DFT results

CsTeO3 (Fm-3m, no. 225) by DFT-r2SCAN => average volume per atom 15.0 Å3/atom
MoVLiO6 (R3, no. 146) by r2SCAN+rVV10 => average volume per atom 10.8 Å3/atom
Er2Ti2ReSi3 (I4/m) by DFT-r2SCAN => average volume per atom 17.6 Å3/atom
GaLaH6 (R-3, no. 148) by r2SCANh => average volume per atom 9.6 Å3/atom
beta-PtO2 (Pnnm, no. 58) by DFT-r2SCAN => average volume per atom 10.7 Å3/atom
PbLi2Cl6 (R3, no. 146) by r2SCAN+rVV10 => average volume per atom 22.6 Å3/atom
beta-brass (CuZn) (Pm-3m), +1% biaxial strain in the (111) plane by DFT-PBEsol => average volume per atom 12.5 Å3/atom; vs observed: unstrained CuZn (Pm-3m): volume = 12.77 Å³/atom (diffraction)
Li3Sb (Fm-3m), +1% uniaxial strain along [111] by DFT-r2SCAN => average volume per atom 17.6 Å3/atom; vs observed: unstrained Li3Sb (Fm-3m): volume = 17.64 Å³/atom (diffraction)